First-principles data

| Compound | Space group | System | expt. | Method | Remark | Result |
|---|---|---|---|---|---|---|
| sodium chromium hafnium oxide NaCrHfO4 | #74 | - | - | r2SCAN+U | - | Cr 3d electron count per atom (filled states) 4.1; occupied Cr 3d band center relative to the valence band maximum -2.06 eV; Hf 5d electron count per atom (filled states) 1.7; occupied Hf 5d band center relative to the valence band maximum -4.12 eV; O 2p electron count per atom (filled states) 5.0; occupied O 2p band center relative to the valence band maximum -3.07 eV |
| TiAsTe | #71 | - | - | DFT (r2SCAN) | - | interband ε2 at 0.5 eV 26; interband ε2 at 0.75 eV 21; interband ε2 at 1 eV 30; interband ε2 at 1.25 eV 43; interband ε2 at 1.5 eV 27; interband ε2 at 2 eV 20 |
| intermetallic HfZr5 | #191 | - | - | DFT (r2SCAN) | - | elastic constant C11 179 GPa; elastic constant C12 68.5 GPa; elastic constant C13 47.0 GPa; elastic constant C33 223 GPa; elastic constant C44 44.6 GPa |
| CuBi2SbO6 | #14 | bismuth-site vacancy | - | r2SCAN with HSE06 band edges | further charges may be stable | (-2/-3) thermodynamic transition level above the valence band edge 1.73 eV; (-2/-3) thermodynamic transition level below the conduction band edge 1.14 eV |
| CrSb2S6 | #12 | - | - | r2SCAN+rVV10 | - | E_f -0.43 eV per atom |
| intermetallic HfTaPt10 | #12 | (001) in-plane biaxial strain of -3% | - | hybrid DFT (HSE06) | - | mean density of states in a window of roughly ±0.4 eV centred on EF 0.521 states/eV per atom; mean in-plane normal stress in the tension-positive convention -9.329 GPa |
| Ba2IrO3 | Immm | - | - | DFT (r2SCAN) | - | lowest optical phonon frequency at Γ (imaginary shown as negative) 82.89 cm^-1 |
| strontium bismuth oxide SrBiO3 | #148 | - | - | DFT (r2SCAN) | - | 400–700 nm absorption cross section per volume of a sphere in water in the small-particle limit 4.2 μm²/μm³; 700–1350 nm absorption cross section per volume of a sphere in water in the small-particle limit 6.0 μm²/μm³ |
| m-HfO2 | - | magnesium–silicon defect pair (Mg_Hf–Si_Hf) | - | hybrid DFT (HSE06) | the host may rearrange around Mg_Hf–Si_Hf(0) | binding energy Eb (positive if bound) for Mg_Hf^× + Si_Hf^× -> (Mg_Hf–Si_Hf)^× 1.21 eV |
| La2O2Se | #139 | (001) plane strained biaxially by +1%, remaining dimensions unchanged | - | DFT (r2SCAN) | - | average nearest-neighbour interatomic distance 2.594 Å; d_min(Se–first shell) 3.478 Å; maximum first-shell bond length around selenium 4.419 Å |
| intermetallic YAgAu | #63 | - | - | DFT (r2SCAN) | - | density of states at the Fermi level 0.36 per eV per atom |
| intermetallic V2Rh6Ir | #12 | - | - | DFT (r2SCAN) | - | width of the hyperbolic region 0.00 eV; mean imaginary part of the interband dielectric function from 800 to 2500 nm 100 |
| AgGeF6 | #2 | - | - | hybrid DFT (HSE06) | - | computed minimum direct energy gap 3.12 eV |
| Ba5OSe4 | #79 | p-type carriers | - | HSE06 + spin-orbit coupling | - | S at carrier concentration 1e+18 cm⁻³ and T = 600 K 666 uV/K; S at carrier concentration 1e+19 cm⁻³ and T = 600 K 469 uV/K; S at carrier concentration 1e+20 cm⁻³ and T = 600 K 280 uV/K; S at carrier concentration 1e+21 cm⁻³ and T = 600 K 121 uV/K |
| C10H8CoN8O2 | #2 | - | - | r2SCAN+rVV10 | - | elastic constant C11 20.5 GPa; elastic constant C12 19.1 GPa; elastic constant C13 15.9 GPa; elastic constant C22 55.7 GPa; elastic constant C23 25.4 GPa; elastic constant C33 44.6 GPa |
| MgIr3 | Imm2 | -1.5% biaxial strain in the (001) plane | - | PET-OMat-S (machine-learned potential) | - | lowest optical phonon frequency at Γ (imaginary shown as negative) 118.2 cm^-1 |
| Sb2Se2Te | R-3m | -1% uniaxial strain along [11-20] | unstrained Sb2Se2Te (R3m): volume 28.79 Å³/atom (diffraction) | MACE-MPA-0+D3(BJ) (machine-learned potential) | - | cell volume per atom 27.8 Å3/atom |
| magnesium mercury sulfide MgHgS2 | #160 | - | - | DFT (r2SCAN) | - | mh* (ab plane) 0.58 m_e; mh* along c 5.4 m_e |
| cobalt iridium silicide CoIrSi2 | #11 | (011)-oriented surface, spin-restricted | - | DFT (r2SCAN) | - | workfunction 4.79 eV |
| Ba4Nb0.5Ta1.5O9 | P63/m | random alloy | - | hybrid DFT (HSE06) | - | computed energy gap including spin-orbit interaction 5.41 eV; computed Eg bowing factor 0.49 eV |
| calcium scandium hafnium sulfide CaSc2HfS6 | #146 | - | - | DFT (r2SCAN) | - | shear modulus 33.7 GPa; Young's modulus (Y) 88.6 GPa; ν 0.31; ρ_calc 3.74 g/cc; inverse volume compressibility 79.2 GPa; elastic anisotropy index Aᵁ 0.18 |
| lithium magnesium boride Li2MgB2 | #166 | spin-orbit: if heavy | - | r2SCAN with the coupling to phonons | - | Sommerfeld coefficient γ (r2SCAN, SOC-corrected where applicable) 3.43 mJ/(mol K²) |
| rubidium lithium sulfide RbLiS | #216 | - | - | DD-RSH-CAM | - | computed minimum direct energy gap 4.557 eV |
| intermetallic LaRh2IrAl4 | #166 | - | - | DFT (r2SCAN) | - | E_f -0.92 eV per atom |
| Li2ZnSiO4 | Pmn21 | (010) surface, ending in Li2O2 over ZnSiO, from the bulk band edges | - | hybrid DFT (HSE06) | - | surface electron affinity 1.36 eV |
| Ba3CoO4 | C2/c | - | - | r2SCAN+U | - | mean Bader effective charge QB of Ba 1.51 e; mean Bader effective charge QB of Co 1.02 e; mean Bader effective charge QB of O -1.39 e |
| intermetallic TiFe2Pt | #123 | - | - | DFT (r2SCAN) | - | Ti 3d partial density of states at the Fermi level per eV per Ti atom 0.53; Fe 3d partial density of states at the Fermi level per eV per Fe atom 0.86; Pt 5d partial density of states at the Fermi level per eV per Pt atom 0.18 |
| c-Na3SbS4 | - | p-type carriers | - | HSE06 + spin-orbit coupling | - | maximum PF/τ at 300 K 13 ×10¹⁰ W/(m K² s); maximum PF/τ at 600 K 34 ×10¹⁰ W/(m K² s); maximum PF/τ at 900 K 53 ×10¹⁰ W/(m K² s) |
| lutetium thallium nitride Lu3TlN | #221 | - | - | DFT (r2SCAN) | - | Lu 5d partial density of states at the Fermi level per eV per Lu atom 0.56; Lu 4f partial density of states at the Fermi level per eV per Lu atom 0.002; Tl 6s partial density of states at the Fermi level per eV per Tl atom 0.001; Tl 6p partial density of states at the Fermi level per eV per Tl atom 0.009; N 2p partial density of states at the Fermi level per eV per N atom 0.033 |
| TiP2O6F2 | #147 | - | - | CAM-B3LYP | doubtful: the step to a band edge, which was taken from another method's bands, may not hold here | computed bandgap 7.88 eV |
| wadsleyite (Mg2SiO4) | #74 | - | Mg2SiO4 (forsterite, Pnma): band gap 8.7 eV (300 K, normal-incidence specular reflectance), band gap 8.8 eV | hybrid DFT (HSE06) | - | computed minimum direct energy gap 6.64 eV; computed energy gap including spin-orbit interaction 6.63 eV |
| FeNi deposited on 4H-SiC(0001) | - | - | - | r2SCAN with HSE06 band edges | this method failed its lab check | n-type SBH 1.44 eV; p-type SBH 1.70 eV |